DFT results

r²SCAN gives NiAlSi (space group F4̄3m) a volume per atom of 13.7 Å³ per atom.
r²SCAN predicts that Ca15CdAl24O52 (space group R3m) has a volume per atom of 14.8 Å³ per atom.
Experimentally, AgGaO2 (Pna21) has a volume of 13.59 Å³/atom (293 K, diffraction). AM05 predicts that α-AgGaO2 (space group R-3m) has a volume per atom of 12.1 Å³ per atom.
PET-MAD-S 1.6 (machine-learned potential) predicts that SnGe₃Si₁₀ (space group R3m) has a volume per atom of 21.6 Å³ per atom.